Calculated properties

[DFT (r2SCAN)] ZnGe2S3 in Imm2: net magnetic moment = 0.00 μB/atom
[DFT (r2SCAN)] MgTiAu4 in P4/mmm: net magnetic moment = 0.00 μB/atom
[DFT (r2SCAN)] La3Ir in Pnma: net magnetic moment = 0.16 μB/atom
[optPBE-vdW] CrMnSb2O8 in Cmmm, +2.25% shear strain between [010] and [100]: net magnetic moment = 0.57 μB/atom
[r2SCAN+rVV10] AgSe2O5 in C2/c: net magnetic moment = 0.00 μB/atom
[DFT (r2SCAN)] Pb2Cu4CdZnSe8 in P-42m: net magnetic moment = 0.00 μB/atom
[r2SCAN+U] ZnBe4O5 in I-4: net magnetic moment = 0.00 μB/atom
[DFT-PBEsol] Fe2PtAl3 in P4/mmm, uniaxially strained by +2% along [100]: net magnetic moment = 0.09 μB/atom
[hybrid DFT (HSE06)] (001) manganese hexafluorotitanate surface in Fm-3m, slab thickness = 4.0 Å: net magnetic moment = 0.62 μB/atom
[r2SCAN+U] strontium cobaltite in C2221: net magnetic moment = 0.00 μB/atom; vs observed: SrCoO3 (cubic perovskite, Pm-3m): saturation moment per atom = 0.5 μB
[PBE0] cubic Laves phase LuFe2: net magnetic moment = 1.44 μB/atom; vs observed: saturation moment per atom = 0.95 μB (lower end of the range 2.85-3.00 quoted from two earlier measurements)
[hybrid DFT (HSE06)] Bi2Te4O11 in C2/c: net magnetic moment = 0.00 μB/atom